monoclinic In₄Br₇ (space group C2/c, No. 15) by r²SCAN+rVV10 => cell volume per atom 34 Å3/atom [lab value: In4Br7 (R-3m): volume 35.09 Å³/atom (diffraction)]
tetragonal V₂W₃Sn (space group I4/mmm, No. 139) by r²SCAN => cell volume per atom 16 Å3/atom